| formula | symmetry | functional | remark | energy of formation [eV/atom] | experimental value |
|---|---|---|---|---|---|
| braunite (Mn<sub>7</sub>O<sub>12</sub>Si) | - | PBE+D3 | D3 may have made this false | -1.86 | formation enthalpy = -2.208 eV/atom (braunite, powder, 298.15 K, phase equilibrium with third-law analysis) |
| Nb4Al2CN | P-3m1 | r2SCAN | - | -0.70 | - |